{"formula": "GaBaSbO", "sg": "Cmcm", "xc": "HSE06", "computed minimum direct band gap [eV]": 0.49, "computed E_gap with SO coupling [eV]": 0.45}
{"formula": "SbNF8", "sg": "P1", "xc": "HSE06", "computed minimum direct band gap [eV]": 4.89}
{"formula": "Al2ZnSiP4", "sg": "Pc", "xc": "HSE06", "computed minimum direct band gap [eV]": 2.26}
{"formula": "MnTiO5P", "sg": "C2/c", "xc": "r2SCAN", "computed minimum direct band gap [eV]": 0.94}
{"formula": "Lu2SrBaO5", "sg": "P4/mmm", "xc": "HSE06", "computed minimum direct band gap [eV]": 4.04, "theoretical density [g cm⁻³]": 7.37, "signed distance to the hull of all other phases (positive above) [meV per atom]": 88}
{"formula": "HgNa4P2", "sg": "R-3m", "xc": "r2SCAN+rVV10", "computed minimum direct band gap [eV]": 1.48}
{"formula": "OsNa2SbO6", "sg": "P21/c", "xc": "r2SCAN", "computed minimum direct band gap [eV]": 1.09}
{"formula": "chalcopyrite GaCuS2", "experimental value": "band gap 2.33 eV", "xc": "HSE06", "computed minimum direct band gap [eV]": 2.15}
{"formula": "InKO2", "sg": "R-3m", "xc": "HSE06", "computed minimum direct band gap [eV]": 3.87, "theoretical density [g cm⁻³]": 5.33, "signed distance to the hull of all other phases (positive above) [meV per atom]": -91}
{"formula": "vacancy-ordered double perovskite PtRb2I6", "experimental value": "band gap 1.33 eV (powder)", "xc": "HSE06", "computed minimum direct band gap [eV]": 1.05}
{"formula": "CuBiOS", "sg": "P4/nmm", "experimental value": "band gap 1.07 eV (approximate)", "xc": "PBE", "computed minimum direct band gap [eV]": 0.52}
{"formula": "HgI2", "sg": "P-3m1", "experimental value": "HgI2 (tetragonal (red), P42/nmc): band gap 2.1 eV (single crystal)", "xc": "HSE06", "computed minimum direct band gap [eV]": 2.40}